DFT results

Task: estimate the r²SCAN result for CaBe2Ge2-type CeNi2As2.
Answer: isochoric heat capacity (50 K) 39.0 J/(mol K), isochoric heat capacity (100 K) 83.0 J/(mol K), isochoric heat capacity (200 K) 111.5 J/(mol K), isochoric heat capacity (298 K) 118.5 J/(mol K), isochoric heat capacity (600 K) 123.0 J/(mol K) and isochoric heat capacity (1000 K) 124.0 J/(mol K)

Task: estimate the r²SCAN result for cubic La2O3 in Ia-3.
Answer: isochoric heat capacity (50 K) 21.0 J/(mol K), isochoric heat capacity (100 K) 54.5 J/(mol K), isochoric heat capacity (200 K) 93.5 J/(mol K), isochoric heat capacity (298 K) 108.0 J/(mol K), isochoric heat capacity (600 K) 120.0 J/(mol K) and isochoric heat capacity (1000 K) 123.0 J/(mol K)
Measurements on La2O3 (P-3m1) find a heat capacity of 108.8 J/(mol K) (298.15 K, evaluated compilation).